First-principles data

HfSiC2 (space group P3m1) by PET-OMAD-S (machine-learned potential) -> frequency of the lowest Γ-point optical mode (negative values denote imaginary frequencies) 144.2 cm-1
rutile ZnF2, at 16 GPa by PBEsol -> frequency of the lowest Γ-point optical mode (negative values denote imaginary frequencies) -104.2 cm-1
VTiSi4 (space group F222) by PET-OMat-S (machine-learned potential) -> frequency of the lowest Γ-point optical mode (negative values denote imaginary frequencies) 190.8 cm-1
Cd2Zn2Se3Te (space group Pm) by Stillinger-Weber (force field) -> frequency of the lowest Γ-point optical mode (negative values denote imaginary frequencies) 70.63 cm-1
AuAg2Sb (space group P-3m1) by PBEsol -> frequency of the lowest Γ-point optical mode (negative values denote imaginary frequencies) 40.73 cm-1, ab-plane electron-phonon resistivity at room temperature 12.36 μΩ·cm, ρ_c (phonon-limited, 300 K) 16.74 μΩ·cm, dimensionless electron–phonon coupling λ_el-ph 0.704, electron mean free path at room temperature 8.091 nm
PbHgO2 (space group R-3m), on the lattice of BaHgO2 by SevenNet-l3i5 (machine-learned potential) -> frequency of the lowest Γ-point optical mode (negative values denote imaginary frequencies) -57.99 cm-1
hcp Mg (space group P6_3/mmc) by PET-OMAD-S (machine-learned potential) -> frequency of the lowest Γ-point optical mode (negative values denote imaginary frequencies) 126.9 cm-1
B2 PdCu, -2% uniaxial strain along [110] by PBEsol -> frequency of the lowest Γ-point optical mode (negative values denote imaginary frequencies) 215.2 cm-1
TiMoN (space group R3m), on the lattice of TiMoC by MACE-MPA-0 (machine-learned potential) -> frequency of the lowest Γ-point optical mode (negative values denote imaginary frequencies) 130.6 cm-1
half-Heusler TiNiSi by PET-OMat-S (machine-learned potential) -> frequency of the lowest Γ-point optical mode (negative values denote imaginary frequencies) 292.8 cm-1
SbGaNAs (space group Pmm2) by MACE-MPA-0 (machine-learned potential) (remark: doubtful: it relaxed to a cell whose proportions differ from the given one's by over 8%) -> frequency of the lowest Γ-point optical mode (negative values denote imaginary frequencies) -99.54 cm-1
W2Mo (space group P-3m1), +3% biaxial strain in the (0001) plane by PBE -> frequency of the lowest Γ-point optical mode (negative values denote imaginary frequencies) 141.1 cm-1
Heusler LiPd2Ge (space group Fm-3m) by PET-OMAD-S (machine-learned potential) -> frequency of the lowest Γ-point optical mode (negative values denote imaginary frequencies) 132.5 cm-1
β-NaN3, at 3 GPa by PBEsol -> frequency of the lowest Γ-point optical mode (negative values denote imaginary frequencies) 137.7 cm-1
Al3SbAs2 (space group I-4m2) by LDA -> frequency of the lowest Γ-point optical mode (negative values denote imaginary frequencies) 69.46 cm-1
InBi (space group P4/nmm), -2.4% uniaxial strain along [001] by PET-OMat-S (machine-learned potential) -> frequency of the lowest Γ-point optical mode (negative values denote imaginary frequencies) 28.14 cm-1
Zn2SSe (space group P-4m2) by PBEsol -> frequency of the lowest Γ-point optical mode (negative values denote imaginary frequencies) 69.45 cm-1, mean phonon thermal conductivity κ_ph at a temperature of 300 K 18.36 W/mK, phonon thermal conductivity perpendicular to the c-axis at room temperature 18.99 W/mK, directionally averaged lattice thermal conductivity at room temperature without isotope scattering 19.26 W/mK
B2NP (space group Cmm2) by PBE+D3(BJ) -> frequency of the lowest Γ-point optical mode (negative values denote imaginary frequencies) 68.74 cm-1
L10 AuCu (space group P4/mmm), +1.5% biaxial strain in the (001) plane, other dimensions held by EAM (force field) -> frequency of the lowest Γ-point optical mode (negative values denote imaginary frequencies) 133.4 cm-1
α-Ti (space group P6_3/mmc), +1.6% biaxial strain in the (0001) plane by r2SCAN -> frequency of the lowest Γ-point optical mode (negative values denote imaginary frequencies) 151.8 cm-1
YGaN2 (space group P-4m2) by PBEsol -> frequency of the lowest Γ-point optical mode (negative values denote imaginary frequencies) 161.3 cm-1, average high-frequency dielectric constant 7.203, mean phonon thermal conductivity κ_ph at a temperature of 300 K 20.37 W/mK, phonon thermal conductivity perpendicular to the c-axis at room temperature 24.74 W/mK, lattice thermal conductivity κ_L along c at room temperature 11.63 W/mK, directionally averaged lattice thermal conductivity at room temperature without isotope scattering 20.56 W/mK
LiRhAl2 (space group Fm-3m) by LDA -> frequency of the lowest Γ-point optical mode (negative values denote imaginary frequencies) 215.3 cm-1
Hf2Pd (space group I4/mmm), -1% biaxial strain in the (001) plane by SevenNet-0 (machine-learned potential) -> frequency of the lowest Γ-point optical mode (negative values denote imaginary frequencies) 87.64 cm-1
cubic LaH2, +3% biaxial strain in the (001) plane, other dimensions held by r2SCAN -> frequency of the lowest Γ-point optical mode (negative values denote imaginary frequencies) 739.5 cm-1, ab-plane electron-phonon resistivity at room temperature 26.69 μΩ·cm, ρ_c (phonon-limited, 300 K) 24.69 μΩ·cm, dimensionless electron–phonon coupling λ_el-ph 0.284, electron mean free path at room temperature 7.056 nm; vs lab value: unstrained LaH2 (Fm-3m): resistivity 30 μΩ cm (295 K)